First-principles data

compound; space group; system; experimental value; functional; remark; result
Ni₈AgAu; P2/m, No. 10; -; -; SevenNet-0 (machine-learned potential); -; volume 12 Å³ per atom
Mg₂PtSn₂; P1̄, No. 2; -; -; r²SCAN; -; "absorption of a small sphere in water (400 to 700 nm) 14 μm²/μm³; absorption of a small sphere in water (700 to 1350 nm) 6.7 μm²/μm³"
Al₃P₂As; Imm2, No. 44; -; -; PET-OMAD-S (machine-learned potential); -; "lowest optical phonon at the zone centre (negative if imaginary) 102.0 cm⁻¹; mean lattice thermal conductivity at 300 K 38.96 W/(m K); mean lattice thermal conductivity at 300 K with a single isotope of each element 38.96 W/(m K)"
(1 0 1) Nb₄WGe₃ surface; I4/mcm, No. 140; 11.4 Å film; -; r2SCAN+SOC; doubtful: it includes the strain energy of another functional's geometry; surface energy 2.0 J/m²
NiCoAl; Cmcm, No. 63; -; -; HSE06; -; calculated band gap 0.0 eV
Be₄FeSn; F4̄3m, No. 216; -; -; PBEsol; -; "Poisson's ratio (Hill average) 0.234; longitudinal speed of sound in a polycrystal 6.981 km/s; transverse speed of sound in a polycrystal 4.112 km/s; elastic Debye temperature 632.3 K"
TiNbGa₆; P4/mmm, No. 123; -; -; r²SCAN; -; "electrons per atom (filled shells, Ti 3d) 3.1; band centre from the Fermi level (filled shells, Ti 3d) -1.68 eV; electrons per atom (filled shells, Nb 4d) 4.6; band centre from the Fermi level (filled shells, Nb 4d) -2.49 eV; electrons per atom (filled shells, Ga 4s) 1.0; band centre from the Fermi level (filled shells, Ga 4s) -6.66 eV"
Li3VO4; Pmn21; -; static permittivity 6.65 (powder, microwave dielectric measurement); r²SCAN; -; static dielectric constant 7
FeZnGe₄; I4/mcm, No. 140; -; -; r2SCAN+SOC; -; "magnetic anisotropy constant 0.15 MJ/m³; magnetic anisotropy energy 0.085 meV per magnetic atom"
Sc2SiS; I41/amd; (100) surface; -; r2SCAN+rVV10; -; surface energy 1.0 J/m²
Sc5Co4Cu; P4/mmm; -; -; r²SCAN; -; "elastic constant (C11) 182 GPa; elastic constant (C12) 51.9 GPa; elastic constant (C13) 62.0 GPa; elastic constant (C33) 170 GPa; elastic constant (C44) 56.3 GPa; elastic constant (C66) 57.5 GPa"
NpIrAl₄Si₂; P4/mmm, No. 123; -; -; r²SCAN; -; "field gradient Vzz (Al) 3.36 ×10²¹ V/m²; field gradient's asymmetry (Al) 0.81; quadrupole coupling size (Al) 11.9 MHz; highest NQR line (Al) 3.25 MHz; field gradient's asymmetry (Si) 0.19"